Simulation summary

We ran r2SCAN meta-GGA on Sr$_{2}$Mg$_{2}$PdPtSi$_{4}$ (C222) ((100)-plane biaxial strain: +1.5%) and found that its density of states within about 0.2 eV of the Fermi level is 0.307 states/eV per atom, its energy relative to the unstrained cell is 4.600 meV/atom and its mean in-plane stress, positive in tension is 2.518 GPa.
When V$_{8}$Al$_{4}$CN$_{3}$ (P-3m1) is calculated with r2SCAN meta-GGA, the electrons per atom (filled shells, N 2p) is 4.1 and the band centre from the Fermi level (filled shells, N 2p) is -6.44 eV.
When Zn$_{4}$Ga$_{5}$Al (P-1) is calculated with r2SCAN meta-GGA, the elastic constant (C44) is 19.5 GPa, the elastic constant (C55) is 28.9 GPa, the elastic constant (C66) is 27.3 GPa, the elastic constant (C14) is -0.8 GPa, the elastic constant (C15) is 13.0 GPa and the elastic constant (C16) is -1.5 GPa.
We ran r2SCAN+rVV10 on C$_{8}$H$_{10}$N$_{4}$O$_{4}$S (P-1) and found that its energy above hull is 303 meV/atom, its cohesive energy is 4.65 eV/atom and its density is 1.69 g/cm³.
We ran r2SCAN meta-GGA on ScPd$_{2}$InGa$_{2}$ (P-3m1) and found that its field gradient Vzz (Sc) is -0.65 ×10²¹ V/m², its field gradient's asymmetry (Sc) is 0.00, its quadrupole coupling size (Sc) is 3.48 MHz, its highest NQR line (Sc) is 0.746 MHz, its field gradient Vzz (Pd) is 6.24 ×10²¹ V/m² and its field gradient's asymmetry (Pd) is 0.00.
When $\mathrm{Ge_{In}}$ in AgInGeTe$_{4}$ (I-4) is calculated with HSE06 hybrid DFT, the transition level above valence band (+1/0) is 0.84 eV, the transition level below conduction band (+1/0) is 0.50 eV, the transition level above valence band (0/-1) is 0.89 eV and the transition level below conduction band (0/-1) is 0.45 eV.
We ran r2SCAN meta-GGA on Mg$_{6}$IrGa$_{2}$ (P-62m) and found that its shear modulus is 39.3 GPa, its Young's modulus is 97.2 GPa, its Poisson ratio is 0.24, its density is 4.71 g/cm³, its hydrostatic bulk modulus is 60.9 GPa and its universal anisotropy index is 0.08.
When $\mathrm{Li_{Sr}}$ in BaSrO$_{2}$ (R-3m) is calculated with DD-RSH-CAM, the transition level above valence band (+1/0) is 1.80 eV, the transition level below conduction band (+1/0) is 3.57 eV, the transition level above valence band (0/-1) is 1.90 eV and the transition level below conduction band (0/-1) is 3.47 eV.
We ran r2SCAN meta-GGA on Zr$_{2}$IrAl$_{3}$ (11-20) (R-3m) and found that its work function is 4.17 eV.
When RbSnInF6 (P1) is calculated with GAM, the hole mass (harmonic mean over directions) is 3.050 m_e.
When the (0001) surface of Mn2Ga2S5 (P-3m1) (ending in S over Ga) is calculated with r2SCAN+rVV10, the surface energy is 0.14 J/m².
When YScPd$_{4}$Zn$_{2}$ (R-3m) is calculated with r2SCAN meta-GGA, the mean Bader charge (Y) is 1.76 e, the mean Bader charge (Sc) is 1.63 e, the mean Bader charge (Pd) is -0.94 e and the mean Bader charge (Zn) is 0.19 e.
When LaYPt$_{2}$Ga$_{2}$ (P-3m1) is calculated with r2SCAN meta-GGA, the mean Bader charge (La) is 1.62 e, the mean Bader charge (Y) is 1.75 e, the mean Bader charge (Pt) is -1.68 e and the mean Bader charge (Ga) is -0.01 e.
When sodium zinc antimonide (NaZnSb) (Pbca) is calculated with G₀W₀@r2SCAN (with r2SCAN's spin-orbit coupling added), the theoretical least direct gap by G0W0 with spin-orbit coupling is 0.77 eV and the theoretical excess of the least direct gap over the band gap by G0W0 with spin-orbit coupling is 0.03 eV.
When Ti4SnTe8 (F-43m) is calculated with r2SCAN+rVV10, the density is 5.94 g/cm³.
When Cr$_{2}$Co$_{3}$Ir$_{3}$ (Amm2) is calculated with r2SCAN meta-GGA, the states at the Fermi level per eV per atom of its element (Cr 3d) is 0.84, the states at the Fermi level per eV per atom of its element (Co 3d) is 0.83 and the states at the Fermi level per eV per atom of its element (Ir 5d) is 0.58.
When RbH$_{2}$PO$_{3}$S (Cm) is calculated with r2SCAN meta-GGA, the volume is 15.4 Å³ per atom.
When LiIn$_{2}$GeBr$_{5}$ (Cmc2$_{1}$) is calculated with r2SCAN+rVV10, the energy above hull is 117 meV/atom, the cohesive energy is 2.92 eV/atom and the density is 4.45 g/cm³.
We ran r2SCAN meta-GGA on ScMn$_{6}$Ge$_{6}$ (P6/mmm) and found that its mean interband ε2 from 800 to 2500 nm is 36.
When ZrTi2Pt3Si3 (P3m1) (+2% biaxial strain in the (0001) plane) is calculated with r2SCAN meta-GGA, the lattice constant a is 4.285 Å, the lattice constant c is 10.19 Å, the density is 8.779 g/cm³, the mean distance to the nearest neighbour is 2.535 Å, the shortest distance from Zr to its first shell of neighbours is 2.640 Å and the longest distance from Zr to its first shell of neighbours is 2.657 Å.
When yttrium tantalate (YTaO$_{4}$) (Cmc2$_{1}$) is calculated with HSE06 hybrid DFT, the volume is 13.2 Å³ per atom. Experiment gives YTaO4 (P2/c) a volume of 12.22 Å³/atom (diffraction).
We ran r2SCAN meta-GGA on Mn$_{3}$Ir$_{5}$ (Cmmm) and found that its elongation of the equilibrium shape is 1.01, its flatness of the equilibrium shape is 1.01, its mean surface energy of the equilibrium shape is 2.38 J/m², its formation energy of a 5 nm particle is -0.058 eV per atom and its sphericity of the equilibrium shape is 0.92.
When the (011) surface of SnGeO4 (P2/c) is calculated with r2SCAN meta-GGA, the surface energy is 1.38 J/m².
We ran r2SCAN meta-GGA on Pd$_{3}$InC (Pm-3m) and found that its lowest optical phonon at the zone centre (negative if imaginary) is 59.48 cm⁻¹.